In the lab, BaO2 (I4/mmm) shows a standard entropy of 93.1 J/(mol K) (298 K). Calculations on CaC2-type BaO2 with PET-OMAD-S (machine-learned potential) yield a S at 298.15 K of 90.66 J/(mol K). With PET-OMAD-S (machine-learned potential), we obtain for BAl2As3 (P3m1) a S at 298.15 K of 151.86 J/(mol K). With PBEsol, we obtain for Ru2MoNi (P-6m2) a S at 298.15 K of 131.12 J/(mol K). With PBEsol, we obtain for TaMo2 (I4/mmm) a S at 298.15 K of 89.28 J/(mol K). As measured, TiB2 (P6/mmm) has a standard entropy of 28.5 J/(mol K) (298.15 K). Calculations on AlB2-type TiB2 with PBEsol yield a S at 298.15 K of 27.168 J/(mol K). Calculations on LiSbTe2 (R-3m) with PET-OMAD-S (machine-learned potential) yield a S at 298.15 K of 176.36 J/(mol K). When ZrB2 (P6/mmm) is measured, the standard entropy is 35.9 J/(mol K) (298 K). With PBEsol, we obtain for AlB2-type ZrB2 a S at 298.15 K of 35.28 J/(mol K). Experiment gives YPO4 (I41/amd) a standard entropy of 93.84 J/(mol K) (298.15 K, experimental value quoted from Gavrichev et al. 2010). Calculations on tetragonal YPO4 with PET-OMAD-S (machine-learned potential) yield a S at 298.15 K of 94.56 J/(mol K). With PET-OMAD-S (machine-learned potential), we obtain for KSnBi (P63mc) a S at 298.15 K of 153.06 J/(mol K). In experiments on MoC (phase not stated), the standard entropy is 34.309 J/(mol K) (298 K). With PET-OMAD-S (machine-learned potential), we obtain for WC-type MoC a S at 298.15 K of 28.22 J/(mol K). In the lab, PdS (P42/m) shows a standard entropy of 46 J/(mol K) (298 K). With PBEsol, we obtain for PdS (P42/mmc) a S at 298.15 K of 55.84 J/(mol K). With PET-OMAD-S (machine-learned potential), we obtain for TaTiC2 (P4/mmm) a S at 298.15 K of 66.52 J/(mol K). Experiment gives TaC (Fm-3m) a standard entropy of 10.1 cal/(mol K) (298 K). With PBEsol, we obtain for WC-type TaC a S at 298.15 K of 45.62 J/(mol K). With PET-OMAD-S (machine-learned potential), we obtain for ordered Ga0.75Al0.25P (P3m1) a S at 298.15 K of 52.00 J/(mol K). With PBEsol, we obtain for Cd3SnSe4 (P4/mmm) a S at 298.15 K of 362.56 J/(mol K). When VB2 (P6/mmm) is measured, the standard entropy is 30.12 J/(mol K) (298.15 K). Calculations on AlB2-type VB2 (P6/mmm) with PET-OMAD-S (machine-learned potential) yield a S at 298.15 K of 31.83 J/(mol K). With PET-OMAD-S (machine-learned potential), we obtain for ordered GaP0.5As0.5 (P3m1) a S at 298.15 K of 61.42 J/(mol K). Calculations on BaMg2Sb2 (P-3m1) with PBEsol yield a S at 298.15 K of 195.10 J/(mol K). With PET-OMAD-S (machine-learned potential), we obtain for AgCuAl2 (P-6m2) a S at 298.15 K of 140.52 J/(mol K). With PBEsol, we obtain for OsB2 (P63/mmc) a S at 298.15 K of 44.13 J/(mol K). Calculations on RbYTe2 (R-3m) with PBEsol yield a S at 298.15 K of 185.84 J/(mol K), a direction-averaged optical dielectric constant of 6.809, a n_avg (long-wavelength limit, mean over directions) of 2.609 and a birefringence Δn (n_e − n_o) of -0.442. Calculations on BaAgSb (P63/mmc) with PET-OMAD-S (machine-learned potential) yield a S at 298.15 K of 144.81 J/(mol K). In the lab, PdO (P42/mmc) shows a standard entropy of 9.4 cal/(mol K) (298 K). Calculations on palladinite (PdO) with PBEsol yield a S at 298.15 K of 40.94 J/(mol K). Calculations on LuAu2 (I4/mmm) with PET-OMAD-S (machine-learned potential) yield a S at 298.15 K of 146.70 J/(mol K). In experiments on CuGaO2 (R-3m) at ambient pressure, the standard entropy is 83.3 J/(mol K) (298 K). With PBEsol, we obtain for α-CuGaO2 (under 5 GPa pressure) a S at 298.15 K of 80.72 J/(mol K). With PBEsol, we obtain for Ga2AlAs3 (P3m1) a S at 298.15 K of 188.22 J/(mol K). Experiment gives ZnS (F-43m) a standard entropy of 57.7 J/(mol K) (298 K, more stable of two crystalline forms). Calculations on hexagonal ZnS with PET-OMAD-S (machine-learned potential) yield a S at 298.15 K of 58.72 J/(mol K). Calculations on AgAl3 (I4/mmm) with PET-OMAD-S (machine-learned potential) yield a S at 298.15 K of 135.80 J/(mol K). Calculations on Li3Ga2 (R-3m) with PET-OMAD-S (machine-learned potential) yield a S at 298.15 K of 138.05 J/(mol K). Calculations on K2PdC2 (P-3m1) with PET-OMAD-S (machine-learned potential) yield a S at 298.15 K of 169.40 J/(mol K). With PET-OMAD-S (machine-learned potential), we obtain for BGaP2 (P-4m2) a S at 298.15 K of 75.04 J/(mol K). When SiO2 (P42/mnm) at ambient pressure is measured, the standard entropy is 24 J/(mol K) (polycrystal, 298.15 K, thermal relaxation calorimetry). Calculations on stishovite (SiO2) (under 4 GPa pressure) with PBEsol yield a S at 298.15 K of 24.771 J/(mol K).